DFT results

LDA gives SnTe2 (R-3m) a cell volume per atom of 30.1 Å^3/atom.
r²SCAN+rVV10 gives ScTeY2 (Amm2) a cell volume per atom of 27.4 Å^3/atom.
PBEsol gives FeMoP2Sr (I-4m2) (spins parallel) a cell volume per atom of 17.8 Å^3/atom.
r²SCAN predicts that Er3AlC (Pm-3m) has a cell volume per atom of 22.2 Å^3/atom.
r²SCAN gives Cu2SbTe4Y (P2/m) a cell volume per atom of 28.6 Å^3/atom.
SCAN predicts that Li2MgS4Si (I-42m) has a cell volume per atom of 19.9 Å^3/atom.
HSE06 gives cation-ordered orthorhombic N2TiZn a cell volume per atom of 12.0 Å^3/atom.
r²SCAN+rVV10 gives As2KPRb (Fmmm) a cell volume per atom of 31.6 Å^3/atom.
r²SCAN predicts that AgAl3Ge4La2 (P-4m2) has a cell volume per atom of 21.2 Å^3/atom.
LDA gives K4Nb6O17 (Pna21) a cell volume per atom of 14.8 Å^3/atom. Experimentally, it has a volume of 15.55 Å³/atom (diffraction).
optB86b-vdW gives NbTe4 (P4/mcc) a cell volume per atom of 29.3 Å^3/atom. Measurements on it find a volume of 28.88 Å³/atom (diffraction).
rVV10 gives C4H6 (C2/m) (-1.5% biaxial strain in the (001) plane) a cell volume per atom of 8.7 Å^3/atom.